Computed values

According to r2SCAN meta-GGA, Co4 Mg1 Zr3 (space group R-3m, rhombohedral) has an imaginary dielectric function ε_2 (interband only) at 0.5 eV of 53, an imaginary dielectric function ε_2 (interband only) at 0.75 eV of 17, an imaginary dielectric function ε_2 (interband only) at 1 eV of 13, an imaginary dielectric function ε_2 (interband only) at 1.25 eV of 14, an imaginary dielectric function ε_2 (interband only) at 1.5 eV of 16 and an imaginary dielectric function ε_2 (interband only) at 2 eV of 21.
According to r2SCAN+rVV10 with HSE06 band edges, a bilayer with WSi2N4 on top of SnSb2Te4 has a CBO (top layer − the bottom layer) of 1.397 eV.
According to r2SCAN meta-GGA, Ga1 Mo1 Ti1 (space group I4/mmm, tetragonal) has a PDOS(E_F) of titanium 3d orbitals per eV per atom of Ti of 0.87, a PDOS(E_F) of molybdenum 4d orbitals per eV per atom of Mo of 0.43, a PDOS(E_F) of gallium 4s orbitals per eV per atom of Ga of 0.011 and a PDOS(E_F) of gallium 4p orbitals per eV per atom of Ga of 0.17.
At the r2SCAN meta-GGA level, a-Sb19As12Te38Se31 (remark: a learned potential made the glass) shows a zero-frequency dielectric constant of 31.2.
According to r2SCAN meta-GGA, N2 O1 Zr6 (space group Pnnm, orthorhombic) has a Tc with μ* = 0.10 of 6.5 K and a Tc with μ* = 0.16 of 2.9 K.
According to MACE-MPA-0 (machine-learned potential), ScTl2InCl6 (space group R3) has a B_0 of 15 GPa.
At the r2SCAN meta-GGA level, 51R-SiC shows a conduction-band Fröhlich electron–phonon coupling constant of 0.464, a polaron binding energy E_pol (electron) of 56 meV, a conduction-band polaron mass of 0.59 mₑ and an average longitudinal optical (LO) phonon energy of 121 meV.
According to r2SCAN meta-GGA, Ca1 Cd2 Ir1 O6 (space group P21/c, monoclinic) has a principal EFG component V_zz at the Ca site of 2.46 ×10²¹ V/m², a η of the EFG at Ca of 0.86, an unsigned quadrupole coupling constant (QCC) of Ca of 2.43 MHz, a highest-frequency Ca NQR line of 0.480 MHz, a principal EFG component V_zz at the Cd site of -8.99 ×10²¹ V/m² and a η of the EFG at Cd of 0.35.
According to r2SCAN meta-GGA, Ba1 La2 O7 Sc2 (space group P42/mnm, tetragonal) has an energy separation between the two highest valence bands of 0.00 eV.
According to PET-MAD-S 1.6 (machine-learned potential), TiSiSb (space group P4/nmm) has a softest optical mode frequency at q = 0 (negative if unstable) of 110.1 cm^-1.
At the r2SCAN meta-GGA level, the (110) surface of La4Bi2O9 (space group P1) shows a surface energy γ of 0.59 J/m².
At the r2SCAN+rVV10 level, Na2 Pa1 S6 U2 (space group C2/m, monoclinic) shows an onset of opposite-spin states below the top of the valence band of 2.65 eV and a spin splitting between the conduction band edges of 0.52 eV.
At the r2SCAN+rVV10 level, Cl6 Li1 Np1 Rb1 (space group P-31c, trigonal) shows an ab-plane effective electron mass of 40 mₑ.
According to r2SCAN+rVV10, the CuAu (101)/baddeleyite-type ZrO2 (001) interface (remark: this method failed a lab check: a work of adhesion's change between two substrates) has an ideal work of separation of 1.07 J/m², a work of adhesion (capped at twice the metal surface energy) of 1.07 J/m² and a Young's contact angle of 104 deg.
According to r2SCAN+U, Mn1 O10 P2 V2 (space group P21/c, monoclinic) has a principal EFG component V_zz at the Mn site of -3.16 ×10²¹ V/m², a η of the EFG at Mn of 0.25, an unsigned quadrupole coupling constant (QCC) of Mn of 25.2 MHz, a highest-frequency Mn NQR line of 7.46 MHz, a principal EFG component V_zz at the V site of 6.93 ×10²¹ V/m² and a η of the EFG at V of 0.26.
At the HSE06+BSE level, K4 O5 W1 (space group I4, tetragonal) (-1% equibiaxial strain in (110)) shows a binding energy E_bind of the lowest momentum-direct exciton of 1.809 eV, a first bright exciton energy E_X of 3.647 eV and a n_BSE(589 nm) of 1.831.
At the r2SCAN meta-GGA level, Al1 O6 Pa1 V1 (space group P312, trigonal) shows an average Bader volume per Al atom of 3.1 Å³, an average Bader volume per Pa atom of 15.6 Å³, an average Bader volume per V atom of 6.7 Å³ and an average Bader volume per O atom of 12.5 Å³.
At the r2SCAN+rVV10 level, Ba1 Ni1 Te3 Y1 (space group C2/m, monoclinic) shows a heat of formation of -1.39 eV per atom.
At the revPBE+D3 level, eulytite-type Bi4Ge3O12 shows a heat of formation of -1.44 eV per atom.
According to r2SCAN + spin-orbit coupling, cubic Laves phase LuFe2 has a spin-only saturation magnetization μ₀M_s of 0.92 T. When it is measured, the saturation moment per atom is 0.99 μB (4.2 K, saturation magnetization).
According to r2SCAN meta-GGA, Ga1 Mn4 Ta3 (space group P4/mmm, tetragonal) has a distance between the nearest tantalum and manganese atoms of 2.63 angstrom and a distance between the nearest manganese and gallium atoms of 2.64 angstrom.
At the r2SCAN meta-GGA level, Pd1 Rh2 Y4 (space group R-3m, rhombohedral) shows a hyperbolic bandwidth of 0.00 eV and an average interband dielectric loss factor ε″ over the 800–2500 nm band of 27.
At the r2SCAN meta-GGA level, F1 H1 K2 (space group R-3m, rhombohedral) shows a hull distance of 5 meV atom⁻¹, a cohesive energy (E_coh) of 2.83 eV per atom and a ρ_calc of 2.00 g/cm3.
According to r2SCAN+U and HSE06, Lu2Mn2O7 (space group Fd-3m) has an electronic dielectric constant of 6.15, an ionic dielectric constant of 14.0, an optical index n of 2.48, a n_max − n_min of 0.000, a sub-bandgap reflectance of 0.181 and an α_e of 17.8 Å³ per formula unit.
According to r2SCAN+rVV10, Co1 Ga2 La5 (space group Pbam, orthorhombic) has a computed energy band gap of 0.00 eV.
According to r2SCAN meta-GGA, Fe4 Pd1 Rh1 (space group F-43m, cubic) has a rigidity modulus of 80.0 GPa, an elastic modulus (E) of 210 GPa, a Poisson's coefficient ν of 0.31, a ρ_calc of 9.31 g/cm3, a B of 187 GPa and a universal anisotropy index A^U of 0.50.
At the r2SCAN meta-GGA level, Cr1 S14 Si2 Y6 (space group P1, triclinic) (absolute temperature 600 K) shows a κ_L along a of 1.0 W/m-K, a b-axis lattice thermal conductivity of 0.98 W/m-K and a phonon thermal conductivity parallel to c of 0.95 W/m-K.
According to r2SCAN meta-GGA, Ir2 Si4 Y3 (space group C2/m, monoclinic) has a rigidity modulus of 51.1 GPa, an elastic modulus (E) of 134 GPa, a Poisson's coefficient ν of 0.31, a ρ_calc of 7.17 g/cm3, a B of 110 GPa and a universal anisotropy index A^U of 0.68.
At the r2SCAN meta-GGA level, Al4 Ir1 Si2 Y1 (space group P4/mmm, tetragonal) shows a 3p orbital population per Si atom (occupied states) of 3.1 and an occupied Si 3p band center relative to the Fermi level of -4.19 eV.
According to rVV10, a sheet of CoS2O6F2 (space group P-3) (2 layers) (remark: doubtful) has a harmonic mean of the directional hole effective masses of 6.665 mₑ.
According to PET-MAD-S 1.6 (machine-learned potential), Al2 In2 Sc1 Zr3 (space group I4mm, tetragonal) has a transverse sound velocity v_t of the polycrystalline aggregate of 2.867 km s⁻¹ and a Debye temperature Θ_D from the average sound velocity of 346.3 K.
According to PBEsol+D3(BJ), O1 S5 Zn6 (space group Pm, monoclinic) has a computed energy band gap of 0.87 eV.